| Formula | Symmetry | Case | Method | Remark | Result | experimental value |
|---|---|---|---|---|---|---|
| VZr2Se5S | Cm | - | LDA | - | electronic DOS in a window of about ±0.4 eV centered on the Fermi energy 0.496 states/eV per atom; spin polarisation of the electronic states near the Fermi level 61.31 %; largest on-site spin moment 1.091 Bohr magnetons | - |
| HfNiBi | Pmma | - | HSEsol | doubtful: the average over energy may be far from the value at the Fermi level itself, and can even change the other way | electronic DOS in a window of about ±0.4 eV centered on the Fermi energy 0.451 states/eV per atom | - |
| CoNiAlSi2 | P2/c | - | LDA | - | electronic DOS in a window of about ±0.4 eV centered on the Fermi energy 0.229 states/eV per atom | - |
| trigonal Ti<sub>2</sub>NbAl<sub>3</sub> | P-3m1, no. 164 | Ta-on-Nb substitution, 1 of 6 replaced | PBEsol | - | electronic DOS in a window of about ±0.4 eV centered on the Fermi energy 0.680 states/eV per atom | - |
| monoclinic TlInSn<sub>2</sub>Bi<sub>2</sub> | Pm, no. 6 | m/n superlattice, m = 2, n = 2 | HSE06 | - | electronic DOS in a window of about ±0.4 eV centered on the Fermi energy 0.459 states/eV per atom | - |
| tetragonal V<sub>5</sub>S<sub>4</sub> | I4/m, no. 87 | Pd-on-vanadium substitution (7-fold site), 1 of 15 replaced | r2SCAN | doubtful: the average over energy may be far from the value at the Fermi level itself, and can even change the other way | electronic DOS in a window of about ±0.4 eV centered on the Fermi energy 0.566 states/eV per atom | - |
| NbAu2 | P6/mmm | Sb substituting for Au, 1 in 18 | PBEsol | - | electronic DOS in a window of about ±0.4 eV centered on the Fermi energy 0.620 states/eV per atom | - |
| orthorhombic UAu<sub>2</sub> | Cmmm, no. 65 | +3% biaxial strain in (001), no Poisson relaxation | LDA | - | electronic DOS in a window of about ±0.4 eV centered on the Fermi energy 1.726 states/eV per atom; largest on-site spin moment 2.160 Bohr magnetons; E<sub>strain</sub> 40.31 meV/atom; average in-plane stress (σ<sub>xx</sub> + σ<sub>yy</sub>)/2 (tensile > 0) 10.39 GPa | unstrained UAu2 (P6/mmm): ordered moment = 1 μB (for U, 2 K, magnetometry and neutron diffraction) |
| monoclinic BaSrCoGe | Pm, no. 6 | m/n superlattice, m = 2, n = 2 | r2SCAN | - | electronic DOS in a window of about ±0.4 eV centered on the Fermi energy 1.050 states/eV per atom | - |
| rhombohedral AgInSe<sub>2</sub> | R-3m, no. 166 | Sr-on-In substitution, 1 of 7 replaced | PBEsol | - | electronic DOS in a window of about ±0.4 eV centered on the Fermi energy 0.380 states/eV per atom | - |
| L12 CrPt<sub>3</sub> | Pm-3m, no. 221 | - | HSE06 | - | electronic DOS in a window of about ±0.4 eV centered on the Fermi energy 0.836 states/eV per atom; spin polarisation of the electronic states near the Fermi level 51.10 %; largest on-site spin moment 3.410 Bohr magnetons | ordered moment = 2.22 μB (for Cr, 300 K, ordered alloy) |
| rhombohedral MnIr<sub>3</sub>O<sub>8</sub> | R-3m, no. 166 | - | GAM | doubtful | electronic DOS in a window of about ±0.4 eV centered on the Fermi energy 0.629 states/eV per atom; spin polarisation of the electronic states near the Fermi level 28.98 %; largest on-site spin moment 3.386 Bohr magnetons | - |
| monoclinic Hf<sub>6</sub>ZrNbN<sub>8</sub> | Cm, no. 8 | neutral Zr on the Hf site (site 2 of 6), 48-atom supercell | PBEsol | - | electronic DOS in a window of about ±0.4 eV centered on the Fermi energy 0.317 states/eV per atom | - |
| Ti2Rh5Si | Pbam | neutral Si-on-Rh antisite (next to 6 Rh, 2 Si and 4 Ti), 32-atom cell | HSE06 | - | electronic DOS in a window of about ±0.4 eV centered on the Fermi energy 0.255 states/eV per atom | - |
| tetragonal YbRh<sub>2</sub>Si<sub>2</sub> | I4/mmm, no. 139 | - | HSE03 | - | electronic DOS in a window of about ±0.4 eV centered on the Fermi energy 0.340 states/eV per atom | - |
| tetragonal PdMn | P4/mmm, no. 123 | - | MS2 | doubtful: the run may have ended in a false, metastable or unconverged electronic or spin state | electronic DOS in a window of about ±0.4 eV centered on the Fermi energy 0.377 states/eV per atom; largest on-site spin moment 3.966 Bohr magnetons | PdMn (CuAuI type, P4/mmm): ordered moment = 4.4 μB (for Mn, 298 K, neutron diffraction) |